Calculated properties

molybdenum digermanide (MoGe2) in P6222, No. 180
functional: DFT-r2SCAN
incompressibility: 177 GPa

GdCo2IrPt2 in Imma, No. 74
functional: DFT-PBEsol
incompressibility: 185 GPa

LiZnSbO4 in I-4, No. 82
functional: PBEsol+U
incompressibility: 46 GPa

Sr7Zn5Si5 in P-6m2, No. 187
functional: r²SCAN+rVV10
incompressibility: 42 GPa

Rb3Ga5As14 in P23
functional: r²SCAN+rVV10
incompressibility: 43 GPa

MgMoBr6 in R-3, No. 148
functional: DFT-r2SCAN
incompressibility: 28 GPa

gamma-Y2Si2O7 in P21/c
functional: DFT-r2SCAN
incompressibility: 143 GPa
experiment: bulk modulus = 112 GPa (γ, ceramic)

SrAu2As2 in I4/mmm
functional: PET-OMAD-S (machine-learned potential)
incompressibility: 76 GPa

CoSO3·5H2O in P1, No. 1
functional: r²SCAN+rVV10
incompressibility: 38 GPa

Y5CSe4 in I4/m, No. 87
functional: DFT-r2SCAN
incompressibility: 82 GPa

Ag8Cu8Zn7ZrSn8Se32 in I-4
functional: r²SCAN+rVV10
incompressibility: 60 GPa

DyInI3Br in Pc, No. 7
functional: r²SCAN+rVV10
incompressibility: 15 GPa

RbNa7Co2O6 in C2/m
functional: r²SCAN+U
incompressibility: 51 GPa

β-molybdenum diboride
functional: DFT-r2SCAN
incompressibility: 312 GPa
experiment: bulk modulus = 314 GPa (powder, synchrotron XRD in diamond anvil cell to 24.1 GPa)

NiMn2O8 in P-3, No. 147
functional: r²SCAN+U+rVV10
incompressibility: 26 GPa

CaAgAsO4 in Cmcm
functional: DFT-r2SCAN
incompressibility: 96 GPa